Simulation summary

Task: estimate the PBEsol result for MgZnAg$_{2}$ [Fm-3m].
Answer: room-temperature resistivity 4.8 μΩ cm

Q: What does r²SCAN give for SrAuZn [Imma] (lattice fixed to that of SrRhZn)?
A: The room-temperature resistivity is 18.8 μΩ cm.

Task: estimate the r²SCAN result for Tb2Pd2In [P4/mbm].
Answer: room-temperature resistivity 35.0 μΩ cm

Task: estimate the PBEsol result for SrAu$_{2}$Sn [R-3m].
Answer: room-temperature resistivity 30.2 μΩ cm

Task: estimate the PBEsol result for AgNi$_{2}$In [P6$_{3}$/mmc] (remark: doubtful).
Answer: room-temperature resistivity 13.0 μΩ cm

Task: estimate the r²SCAN result for YAg [Pm-3m].
Answer: room-temperature resistivity 18.0 μΩ cm

In the lab, TiAl (P4/mmm) shows a resistivity of 31 μΩ cm (295 K).
Q: What does r²SCAN give for TiAl [P2$_{1}$/m]?
A: The room-temperature resistivity is 29.7 μΩ cm.

Task: estimate the r²SCAN result for Mg5In2 [Ibam].
Answer: room-temperature resistivity 15.0 μΩ cm

Q: What does r²SCAN give for Pt$_{5}$ZnP [P4/mmm]?
A: The room-temperature resistivity is 19.0 μΩ cm.

Task: estimate the r²SCAN result for AgSb$_{2}$ [P-3m1].
Answer: room-temperature resistivity 15.6 μΩ cm

Task: estimate the r²SCAN result for Hf$_{2}$As$_{3}$S [P4mm].
Answer: room-temperature resistivity 19.2 μΩ cm

Q: What does PBEsol+SOC give for Sr2PdAu3Al4 [P-4m2]?
A: The room-temperature resistivity is 30.0 μΩ cm.

Q: What does PBEsol give for Sc$_{2}$TiC$_{2}$ [C2/c] (lattice fixed to that of Sc$_{2}$VC$_{2}$) (remark: doubtful)?
A: The room-temperature resistivity is 52.9 μΩ cm.

Experiment gives NbB2 (P6/mmm) a resistivity of 32 μΩ cm (hexagonal).
Task: estimate the PBEsol result for AlB2-type NbB2 [P6/mmm].
Answer: room-temperature resistivity 8.6 μΩ cm

Task: estimate the r²SCAN result for ScNiCu [Cmcm].
Answer: room-temperature resistivity 20.0 μΩ cm

Task: estimate the r²SCAN result for BaRhCuZn [R3m].
Answer: room-temperature resistivity 21.0 μΩ cm

In the lab, Pt3Te4 (R-3m) shows a resistivity of 26 μΩ cm (trigonal layered mitrofanovite, single crystal, in the basal plane, 295 K, four-point probe).
Q: What does PBEsol+SOC give for mitrofanovite Pt$_{3}$Te$_{4}$?
A: The room-temperature resistivity is 17.0 μΩ cm.

Q: What does r²SCAN give for Ba2Al7Si [P-4m2]?
A: The room-temperature resistivity is 31.1 μΩ cm.

Q: What does PBEsol give for BaNiCu$_{2}$ [R-3m]?
A: The room-temperature resistivity is 12.0 μΩ cm.

Task: estimate the PBEsol result for Sc$_{6}$AlSn [P4/mmm].
Answer: room-temperature resistivity 77.8 μΩ cm

Task: estimate the PBEsol result for CuRh2 [P-3m1] (on the lattice of IrRh2).
Answer: room-temperature resistivity 8.3 μΩ cm

Task: estimate the r²SCAN result for NiIn2 [Fm-3m].
Answer: room-temperature resistivity 4.9 μΩ cm

Q: What does PBEsol give for CoRh$_{3}$ [Pm-3m]?
A: The room-temperature resistivity is 9.7 μΩ cm.

Measurements on unstrained ZrN (fcc, Fm-3m) find a resistivity of 21 μΩ cm.
Task: estimate the PBEsol result for rock-salt ZrN (-3% uniaxial strain parallel to [111]).
Answer: room-temperature resistivity 10.8 μΩ cm

Q: What does r²SCAN give for BaGa$_{4}$Si$_{3}$ [P4/mmm] (lattice fixed to that of BaGa$_{4}$Al$_{3}$)?
A: The room-temperature resistivity is 34.1 μΩ cm.

Q: What does r²SCAN give for NiIr$_{8}$ [I4/mmm]?
A: The room-temperature resistivity is 15.0 μΩ cm.

Task: estimate the PBEsol+SOC result for Hf$_{6}$NiSb$_{2}$ [P-62m].
Answer: room-temperature resistivity 46.0 μΩ cm

As measured, Pb (Fm-3m) has a resistivity of 20.6 μΩ cm (fcc, 293 K).
Task: estimate the r²SCAN result for Pb [Fm-3m].
Answer: room-temperature resistivity 18.0 μΩ cm

In experiments on SrCr2As2 (I4/mmm), the resistivity is 48 μΩ cm (in the basal plane, 300 K, four-probe).
Task: estimate the PBEsol result for SrCr$_{2}$As$_{2}$ [I4/mmm].
Answer: room-temperature resistivity 44.0 μΩ cm

Task: estimate the PBEsol result for CaYPt$_{2}$ [P4/mmm].
Answer: room-temperature resistivity 6.8 μΩ cm

Q: What does r²SCAN give for HfTiCSb [P-6m2] (lattice fixed to that of HfZrCSb)?
A: The room-temperature resistivity is 45.4 μΩ cm.

Task: estimate the PBEsol result for LaZnGa [P4/nmm].
Answer: room-temperature resistivity 46.8 μΩ cm